DFT results

[GGA-PBEsol] Ti-Cu-Al compound TiCuAl (space group I4mm): lattice parameter along the a axis = 2.831 Å, length of lattice vector c = 10.54 Å, crystal density = 5.441 g/cm^3, mean nearest-neighbour distance = 2.585 Å
[GGA-PBEsol] t-HfO2: lattice parameter along the a axis = 3.552 Å, length of lattice vector c = 5.147 Å, crystal density = 10.77 g/cm^3; vs expt.: HfO2 (phase not stated): density = 10.2 g/cm³
[GGA-PBEsol] AuCu I: lattice parameter along the a axis = 2.841 Å, length of lattice vector c = 3.522 Å, crystal density = 15.22 g/cm^3, mean nearest-neighbour distance = 2.671 Å, min. Au–1NN distance = 2.671 Å, longest Au bond length in the first coordination shell = 2.841 Å; vs expt.: a = 2.8, c = 3.67 Å (diffraction); AuCu (tetra-auricupride, P4/mmm): density = 15.03 g/cm³
[GGA-PBE] NiPS (space group P2_13), substitutional Se impurity at the S site, 1 in 8: lattice parameter along the a axis = 5.575 Å, average bond length at the dopant site (4 nearest neighbors) = 2.380 Å, change in average atomic volume = 1.286 %
[r²SCAN] AlB2N2P (space group P3m1), -1.5% biaxial strain in the (0001) plane: lattice parameter along the a axis = 2.943 Å, length of lattice vector c = 7.456 Å, crystal density = 3.195 g/cm^3, mean nearest-neighbour distance = 1.649 Å, out-of-plane strain ε_⊥ for the (0001) orientation = 0.477 %
[GGA-PBEsol] Al3AsSb2 (space group P3m1): lattice parameter along the a axis = 4.248 Å, length of lattice vector c = 10.42 Å, crystal density = 4.073 g/cm^3, mean nearest-neighbour distance = 2.564 Å, min. Al–1NN distance = 2.468 Å, longest Al bond length in the first coordination shell = 2.666 Å
[GGA-PBEsol] hexagonal WC (space group P-6m2): lattice parameter along the a axis = 2.898 Å, length of lattice vector c = 2.827 Å, crystal density = 15.81 g/cm^3, mean nearest-neighbour distance = 2.191 Å, min. W–1NN distance = 2.191 Å, longest W bond length in the first coordination shell = 2.191 Å; vs expt.: a = 2.906, c = 2.838 Å (hexagonal, X-ray diffraction), density = 15.77 g/cm³ (hexagonal, X-ray density)
[GGA-PBEsol] BeZnS2 (space group P-4m2): lattice parameter along the a axis = 3.584 Å, length of lattice vector c = 5.151 Å, crystal density = 3.475 g/cm^3, mean nearest-neighbour distance = 2.168 Å, min. Zn–1NN distance = 2.294 Å, longest Zn bond length in the first coordination shell = 2.294 Å
[r²SCAN] Al3NP2 (space group P3m1): lattice parameter along the a axis = 3.610 Å, length of lattice vector c = 8.957 Å
[GGA-PBEsol] Cu2O (copper oxide) (space group Pn-3m), at 10 GPa: lattice parameter along the a axis = 4.140 Å, crystal density = 6.697 g/cm^3, mean nearest-neighbour distance = 1.793 Å, min. O–1NN distance = 1.793 Å, longest O bond length in the first coordination shell = 1.793 Å, ΔV/V = -6.373 %; vs expt.: Cu2O (Pn-3m) at ambient pressure: density = 6 g/cm³ (293 to 298 K); Cu2O (cubic, Pn-3m) at ambient pressure: a = 4.26 Å
[GGA-PBEsol] zinc blende SnSi, substitutional Ge impurity at the Sn site, 1 in 16: lattice parameter along the a axis = 5.965 Å, average bond length at the dopant site (4 nearest neighbors) = 2.446 Å, change in average atomic volume = -1.350 %
[GGA-PBEsol] wurtzite ZnO (space group P63mc): lattice parameter along the a axis = 3.231 Å, length of lattice vector c = 5.216 Å, crystal density = 5.730 g/cm^3, mean nearest-neighbour distance = 1.970 Å; vs expt.: a = 3.25, c = 5.2 Å, density = 5.61 g/cm³ (bulk)